First-principles data

CoCuAl (Imma) | PBEsol | formation energy: 0.06 eV/atom
orthorhombic Rb3ZnBr5 (Pnma) | r2SCAN+rVV10 and r2SCAN | strongest infrared line: 232 cm-1 | strongest infrared line's intensity: 96.1 km/mol | total infrared intensity: 540 km/mol | highest polar longitudinal frequency: 245 cm-1
monoclinic RaCa(BO3)F (Cm) | r2SCAN | energy above hull: 0.0 meV/atom | cohesive energy: 6.04 eV/atom | density: 5.37 g/cm³ | formation energy with spin-orbit coupling: -3.307 eV/atom
orthorhombic KEr2CuSe4 (Cmcm) | r2SCAN (remark: 4f moments left out) | magnetic moment: 0.00 μB/atom
Sr2ZnCoO2Se2 (P3m1), at 300 K | r2SCAN | median free path (heat carriers): 20 nm | median speed (heat carriers): 2.0 km/s | median lifetime (heat carriers): 9.7 ps
Sb contact on Si(110) | r2SCAN with HSE06 band edges | electron barrier: 0.450 eV | hole barrier: 0.669 eV [experiment: Sb on Si: Schottky barrier for electrons = 0.3 eV (100 to 200 K, n-type, polycrystalline contact, (111) and (100) faces, C-V), Schottky barrier for holes = 0.73 eV (p-type, polycrystalline contact)]
trigonal Zr2O (P-3m1) | N12 | density of states within about 0.2 eV of the Fermi level: 0.336 states/eV per atom | mean Fermi velocity: 4.790 10⁵ m/s
rhombohedral ordered Ba0.5Sr0.5O (R-3m) | r2SCAN | strongest Raman line: 411 cm-1 | strongest Raman line percent of area: 58 | strongest Raman line efficiency: 22 ×10⁻⁹ per cm per sr | total Raman efficiency: 38 ×10⁻⁹ per cm per sr | mean electronic permittivity: 3.74
orthorhombic Gd3Co3Ga (Cmcm) | r2SCAN | elastic constant (C44): 22.6 GPa | elastic constant (C55): 23.9 GPa | elastic constant (C66): 26.3 GPa
hexagonal Sr3TaN3 (P6_3/m) | r2SCAN | bulk modulus: 63 GPa
tetragonal AgInSe2(103) on tetragonal AgAlSe2(103) | r2SCAN+rVV10 with dielectric-dependent hybrid r2SCAN band edges (remark: not checked against measurements) | valence offset (film less substrate): 0.47 eV | conduction offset (film less substrate): -1.27 eV
hexagonal Nb4GaC3 (P6_3/mmc) | r2SCAN+DMFT at 600 K with a fixed double counting, paramagnetic | paramagnet's gap by DMFT: 0.0 eV | mass enhancement by DMFT: 1.06 | electronic heat capacity coefficient γ by DMFT, per formula unit: 5.6 mJ/(mol K²) | instantaneous local moment by DMFT: 1.677 μB | lasting local moment by DMFT: 0.05 μB
hexagonal NbMo2Se4Te2 (P-6m2), uniaxial [11-20] strain of +1.6%, laterally clamped | HSE06+D3(BJ) | largest spin moment on one atom: 0.344 μB
cubic ScAl3(110) on top of monoclinic PaOBr3(001) | r2SCAN+rVV10 | shortest distance across: 2.57 Å | interface dipole: -1.78 eV
AlP (Pbca), pH: 7 | a Pourbaix diagram (r2SCAN, with tabulated energies of ions and oxides) | driving force to decompose in water at pH 7 and 1.23 V: 7.88 eV per atom | share of its atoms other than O and H that dissolve or leave as gas at pH 7 and 1.23 V: 25 % | volume of the solids with oxygen that it turns into at pH 7 and 1.23 V, over its own: 1.4
monoclinic SnF4 (C2/c) | HSE06+D3 | electron effective mass: 0.45 m_e